Simulation summary

trigonal zirconium tantalum carbide ZrTaC2 (P3m1, trigonal) was studied in r2SCAN, where its DOS within ~0.4 eV of EF equals 0.251 states/eV per atom.
Mn3AgN (P-4m2) was studied in r2SCAN, where its DOS within ~0.4 eV of EF equals 0.471 states/eV per atom and its maximum site-projected spin moment equals 3.681 μB. In the lab, Mn3AgN (Pm-3m) shows an ordered moment of 3.1 μB (for Mn, at 4.2 K).
tetragonal hafnium scandium nitride HfScN2 (P4/mmm, tetragonal) (superlattice with 1/1 periodicity) was studied in PBEsol, where its DOS within ~0.4 eV of EF equals 0.207 states/eV per atom, its unscreened plasma energy averaged over polarisation directions equals 6.914 eV, its Drude ħω_p (ab-plane component) equals 6.978 eV, its Drude plasma energy ħω_p along the c axis equals 6.785 eV, its product of resistivity and electron mean free path, averaged over directions equals 10.31 10⁻¹⁶ Ω m² and its product of resistivity and electron mean free path in the ab plane equals 10.15 10⁻¹⁶ Ω m².
Within PBE+U, tetragonal barium iron niobium oxide Ba2FeNbO6 (P4/mmm, tetragonal) (ordering with P4/mmm symmetry, 33% of pairs unlike) is found to have a DOS within ~0.4 eV of EF of 0.043 states/eV per atom, a spin polarization near the Fermi level of 34.57 % and a maximum site-projected spin moment of 4.292 μB.
A neutral Nb vacancy (Vac_Nb) in hexagonal vanadium niobium nitride V2NbN3 (P-6m2, hexagonal) (24 atoms per supercell) was studied in LDA, where its DOS within ~0.4 eV of EF equals 0.363 states/eV per atom, its total magnetization of the cell equals 0.004 μB and its maximum site-projected spin moment equals 0.000 μB.
Within WC, hexagonal ordered NiAs0.5Sb0.5 (P-6m2, hexagonal) is found to have a DOS within ~0.4 eV of EF of 0.584 states/eV per atom.
In-site Sn (SnIn) in rhombohedral iron cobalt indium antimonide Fe2Co4InSb (R-3m, rhombohedral) (substituted fraction x = 1/4) was studied in PBE (remark: doubtful), where its DOS within ~0.4 eV of EF equals 0.752 states/eV per atom and its spin polarization near the Fermi level equals -50.08 %.
monoclinic titanium molybdenum tin sulfide TiMo2SnS8 (C2/m, monoclinic) (+0.75% [100] uniaxial strain) was studied in r2SCAN, where its DOS within ~0.4 eV of EF equals 0.454 states/eV per atom.